Simulation summary

| compound | symmetry | system | theory | remark | calculated electronic band gap [eV] | lab value |
|---|---|---|---|---|---|---|
| Na4Pu3ScSe8 | R-3m | - | r2SCAN+rVV10 | - | 0.74 | - |
| B3GaP2Sb2 | Cmm2 | - | optPBE-vdW | - | 0.00 | - |
| Ti2Pt2GeSi | R3m | - | r2SCAN meta-GGA | - | 1.09 | - |
| Al4C4Si | Pnnm | - | HSE06 hybrid DFT | - | 2.03 | Al4C4Si (hexagonal wurtzite-type Al4C4Si, P63mc): band gap = 2.5 eV (phase modulated spectroscopic ellipsometry) |
| Rb2CdF2I2 | I4/mmm | - | HSE06 hybrid DFT | - | 3.76 | - |
| BIrNi2Zn | P4/mmm | - | HSEsol | - | 0.00 | - |
| Ga3HfZn3 | R-3m | -1.5% (0001) biaxial strain, out-of-plane dimension fixed | GGA-PBEsol | - | 0.00 | - |
| MoNiCu | P-6m2 | - | HSE06 hybrid DFT | - | 0.00 | - |
| bismuth oxysulfide (Bi2O2S) | Pnnm | - | N12 | - | 0.97 | - |
| O55W18 | P-1 | - | HSE06 hybrid DFT | - | 2.34 | - |
| Br5LaPr | P2_1/m | - | HSE06 hybrid DFT | 4f levels left out | 0.95 | - |
| SbSc3Se2 | C2/c | - | HSE06 hybrid DFT | - | 0.00 | - |